Calculated properties

With r2SCAN, we obtain for Ca2AlTiO6 in P21/c a field gradient Vzz (Ca) of -1.60 ×10²¹ V/m², a field gradient's asymmetry (Ca) of 0.99, a quadrupole coupling size (Ca) of 1.57 MHz, a highest NQR line (Ca) of 0.302 MHz, a field gradient Vzz (Al) of 0.10 ×10²¹ V/m² and a field gradient's asymmetry (Al) of 0.32.
Calculations on a random substitutional alloy of Nb0.5Mn0.5B2 in No. 191 with r2SCAN yield a mixing energy of 29.4 meV/atom, an interaction parameter of 0.353 eV per shared site, a density of 6.00 g/cm³ and a volume above Vegard's law of 3.3 %.
Calculations on RuW2AlN4 in No. 156 with PBEsol yield an elastic constant C33 of 565.1 GPa, an elastic constant C44 of 67.21 GPa, a Poisson's ratio (Hill average) of 0.385, a longitudinal speed of sound in a polycrystal of 5.894 km/s, a transverse speed of sound in a polycrystal of 2.546 km/s and an elastic Debye temperature of 382.4 K.
With r2SCAN, we obtain for Co2Ni8Pd in No. 12 a states at the Fermi level per eV per atom of its element (Co 3d) of 0.82, a states at the Fermi level per eV per atom of its element (Ni 3d) of 0.98 and a states at the Fermi level per eV per atom of its element (Pd 4d) of 0.49.
With r²SCAN+rVV10 with HSE06 band edges, we obtain for a Fm-3m Pt(100)/R-3m B6O(0001) Schottky contact, lattice match 3 (remark: this method failed a lab check: a barrier's change between two metals on one substrate) an electron barrier of 0.924 eV and a hole barrier of 1.88 eV.
With HLE17, we obtain for As4SiS8 in No. 216 (under 0.5 GPa) a theoretical band gap of 1.38 eV.
Calculations on kesterite Cu2ZnSnSe4 in I-4 with HSE06 yield a theoretical least direct gap of 0.78 eV and a theoretical band gap with spin-orbit coupling of 0.70 eV. As measured, it has a band gap of 1.0 eV and a band gap of 1.0 eV (tetragonal).
Calculations on V5O6 in No. 148 with r²SCAN+U yield a volume of 10.3 Å³ per atom.